Calculated properties

Q: What does PET-MAD-S 1.6 (machine-learned potential) give for ordered Ca3Mg1.5Cd0.5Al [I4mm]?
A: The E_form is -0.17 eV per atom.

In experiments on LaOF (R-3m), the formation enthalpy is -1211 kJ/mol (powder, 298 K, oxide melt drop solution calorimetry).
Q: What does r2SCAN+rVV10 give for lanthanum oxide fluoride [P4/nmm]?
A: The E_form is -4.18 eV per atom.

Task: estimate the r2SCAN result for Sc2HfNi9 [P6_3/mmc].
Answer: E_form -0.40 eV per atom

Task: estimate the r2SCAN+rVV10 result for BaZrBi2 [R-3m].
Answer: E_form -0.79 eV per atom

Task: estimate the HSEsol result for wurtzstannite copper cadmium germanium sulfide.
Answer: E_form -0.55 eV per atom

Q: What does r2SCAN give for Sr3Ag4Zn4 [Immm]?
A: The E_form is -0.24 eV per atom.

Task: estimate the r2SCAN result for Ti8C3N3S2 [P-3m1].
Answer: E_form -1.51 eV per atom

Task: estimate the r2SCAN+rVV10 result for LiBa6ScTe4S6 [P-3].
Answer: E_form -2.00 eV per atom

Task: estimate the r2SCAN result for DyFe2Si2 [I4/mmm].
Answer: E_form -0.59 eV per atom

Task: estimate the r2SCAN+rVV10 result for SrPb31Se32 [Pm-3m] (no spin).
Answer: E_form -0.72 eV per atom

Q: What does r2SCAN give for Ba2AgGeSi2 [Fmmm]?
A: The E_form is -0.55 eV per atom.

As measured, Tl2O (R-3m) has a formation enthalpy of -179 kJ/mol (anti-CdCl2 type).
Q: What does HSE06 give for thallous oxide [R-3m]?
A: The E_form is -0.50 eV per atom.

Q: What does WC give for HfTa4W5 [P4/mmm] (remark: doubtful: it includes the strain energy of another functional's geometry)?
A: The E_form is -0.04 eV per atom.

Q: What does RPA@r2SCAN give for Bi2SiN2O2 [P-3m1]?
A: The E_form is -0.27 eV per atom.

Task: estimate the r2SCAN+rVV10 result for Sn2SiS4 [P21/c].
Answer: E_form -0.62 eV per atom

Task: estimate the r2SCAN result for RhPt3B [Immm].
Answer: E_form -0.13 eV per atom

Q: What does HSE06 give for BaAsO3 [Fm-3m]?
A: The E_form is -1.85 eV per atom.

Q: What does r2SCAN give for La3NiGa [C2/m]?
A: The E_form is -0.38 eV per atom.

Task: estimate the PBEsol result for CsRbLi2S2 [P4mm].
Answer: E_form -1.23 eV per atom

Task: estimate the r2SCAN result for NaPtF6 [P312].
Answer: E_form -1.87 eV per atom

Q: What does HSE06 give for dipotassium trimolybdate [C2/c]?
A: The E_form is -2.04 eV per atom.

Q: What does r2SCAN+rVV10 give for a random alloy of Sb1.917Cr0.083S3 [Pnma]?
A: The E_form is -0.33 eV per atom.

Task: estimate the SevenNet-l3i5 (machine-learned potential) result for ordered Hf0.5Zr0.5SiO4 [Pm].
Answer: E_form -2.94 eV per atom

Q: What does r2SCAN+rVV10 give for C7H16ClNO4 [P2_1]?
A: The E_form is -0.48 eV per atom.